Simulation summary

## NbRh [P4/mmm, #123], +2.4% shear deformation between [100] and [001]
CHGNet 0.3.0 (machine-learned potential) results
energy relative to the unstrained structure: 1.257 meV/atom
σ_shear: 1.098 GPa

## Ni3Pt2 [Pm, #6]
r2SCAN results
formation energy from the elements: -0.08 eV/atom

## Y5SnSe4 [I4/m]
r²SCAN+rVV10 results
unscreened free-electron (Drude) plasma energy: 4.54 eV
lowest of the three principal unscreened plasma energies: 4.37 eV
lowest plasmon excitation energy: 16.37 eV
opaque-surface solar absorptance α_sol: 51 %
visible light transmission (VLT) through a 10 nm film: 53 %
width of the hyperbolic frequency range: 0.00 eV

## La3MnGaSe7 [P63]
r²SCAN+rVV10 and HSE06 results
maximum thickness-shear electromechanical coupling coefficient k²: 20.8 %
maximum effective transverse piezoelectric coefficient e_31,f: 1.55 C m⁻²
largest piezoelectric energy harvesting (PEH) figure of merit: 9.9 GPa

## orthorhombic Ca2GeO4 (100) with an orthorhombic Co2Si (100) overlayer
r²SCAN+rVV10 results
remark: this method failed a lab check: work of separation
interface separation energy: 1.55 J/m^2

## PbZnSSe [P6_3mc, #186]
LDA results
cell volume per atom: 24.1 A^3/atom

## quartz-type BPO4, T = 300 K
r2SCAN results
cubic force at classical thermal amplitudes (% of harmonic): 12
four-phonon share of heat-carrying phonon scattering in per cent: 13
off-diagonal contribution to lattice thermal conductivity in percent: 4

## Ca2TiSn2O8 [C2/m, #12], T = 300 K
r2SCAN results
a-axis lattice thermal conductivity of a single 100 nm grain: 3.3 W/m·K
intragranular κ_lat along the b axis (grain size 100 nm): 5.5 W/m·K
grain-interior phonon thermal conductivity parallel to c at 100 nm grain size: 4.6 W/m·K

## NaInTe2 [I4/mcm, #140]
HSE06 results
theoretical band gap: 1.34 eV

## Ca2Ag2ZnNi7 [Pm, #6]
MACE-MPA-0 (machine-learned potential) results
cell volume per atom: 14.6 A^3/atom

## Ba3Te2O9 [P63/mmc]
r2SCAN results
ΔE_hull: 0.0 meV/atom
cohesive energy E_c: 4.74 eV/atom
mass per unit volume: 6.27 g/cm³
ΔE_f with SOC: -2.147 eV/atom

## Cr [Pm-3n]
r2SCAN results
formation energy from the elements: 0.35 eV/atom

## Bi2TeS2 [Pnma]
r²SCAN+rVV10 results
formation energy from the elements: -0.35 eV/atom

## LuSi3O [P-3m1], temperature: 300
r²SCAN+rVV10 results
maximum directional lattice thermal conductivity at 300 K from the Boltzmann transport equation with r2SCAN: 22.19 W/m·K
Tr(κ_L)/3 of the isotopically pure material at 300 K (BTE, r2SCAN functional): 17.49 W/m·K
τ_4ph⁻¹/τ_tot⁻¹ for heat-carrying modes (r2SCAN-BTE, T = 300 K): 4.2 %
phonon mean free path at 50% cumulative lattice thermal conductivity at 300 K (BTE, r2SCAN): 36.3 nm
lattice thermal conductivity κ_a at 300 K from r2SCAN BTE calculations: 22.19 W/m·K
b-axis κ_l at T = 300 K obtained by solving the BTE with the r²SCAN functional: 22.19 W/m·K

## TiS [P6_3/mmc, #194]
HISS results
cell volume per atom: 14.3 A^3/atom
lab value: volume = 15.18 Å³/atom (diffraction)

## GaAl3Sb3As [Pmm2], +1.5% biaxial strain in the (100) plane
revTPSS results
cell volume per atom: 28.3 A^3/atom